Computed values

Q: What does r2SCAN, harmonic give for hexagonal Zr5Si3N [P63/mcm, hexagonal]?
A: The min ω_opt(Γ) (r2SCAN, < 0 if imaginary) is 43 cm^-1, the max. phonon frequency at q = 0 (r2SCAN, without NAC) is 576 cm^-1, the r2SCAN minimum phonon frequency ω_min over cell-doubling modes (< 0 if imaginary) is 41 cm^-1, the phonon ω_min (r2SCAN, negative if imaginary, else 0) is 0 cm^-1, the highest r2SCAN phonon frequency is 581 cm^-1 and the centre of gravity of the r²SCAN vibrational density of states is 245 cm^-1.

Q: What does r2SCAN, harmonic give for HfZr5N6 [C2/m]?
A: The min ω_opt(Γ) (r2SCAN, < 0 if imaginary) is 122 cm^-1, the max. phonon frequency at q = 0 (r2SCAN, without NAC) is 503 cm^-1, the r2SCAN minimum phonon frequency ω_min over cell-doubling modes (< 0 if imaginary) is 104 cm^-1, the phonon ω_min (r2SCAN, negative if imaginary, else 0) is 0 cm^-1, the highest r2SCAN phonon frequency is 517 cm^-1 and the centre of gravity of the r²SCAN vibrational density of states is 327 cm^-1.

Q: What does r2SCAN, harmonic give for rhombohedral Co4GaGe3 [R3, rhombohedral]?
A: The min ω_opt(Γ) (r2SCAN, < 0 if imaginary) is 134 cm^-1, the max. phonon frequency at q = 0 (r2SCAN, without NAC) is 299 cm^-1, the r2SCAN minimum phonon frequency ω_min over cell-doubling modes (< 0 if imaginary) is 102 cm^-1, the phonon ω_min (r2SCAN, negative if imaginary, else 0) is 0 cm^-1, the highest r2SCAN phonon frequency is 310 cm^-1 and the centre of gravity of the r²SCAN vibrational density of states is 198 cm^-1.

Task: estimate the r2SCAN, harmonic result for orthorhombic Na2ZnBr4 [Pnma, orthorhombic].
Answer: min ω_opt(Γ) (r2SCAN, < 0 if imaginary) 24 cm^-1, max. phonon frequency at q = 0 (r2SCAN, without NAC) 230 cm^-1, r2SCAN minimum phonon frequency ω_min over cell-doubling modes (< 0 if imaginary) 15 cm^-1, phonon ω_min (r2SCAN, negative if imaginary, else 0) 0 cm^-1, highest r2SCAN phonon frequency 245 cm^-1 and centre of gravity of the r²SCAN vibrational density of states 114 cm^-1

Measurements on SiS2 (bulk chain structure of edge-sharing tetrahedra, Ibam) find a highest zone-centre phonon of 630 cm⁻¹ (Raman).
Q: What does r2SCAN+rVV10, harmonic give for CdI2-type SiS2?
A: The min ω_opt(Γ) (r2SCAN, < 0 if imaginary) is 239 cm^-1, the max. phonon frequency at q = 0 (r2SCAN, without NAC) is 576 cm^-1, the r2SCAN minimum phonon frequency ω_min over cell-doubling modes (< 0 if imaginary) is 34 cm^-1, the phonon ω_min (r2SCAN, negative if imaginary, else 0) is 0 cm^-1, the highest r2SCAN phonon frequency is 593 cm^-1 and the centre of gravity of the r²SCAN vibrational density of states is 304 cm^-1.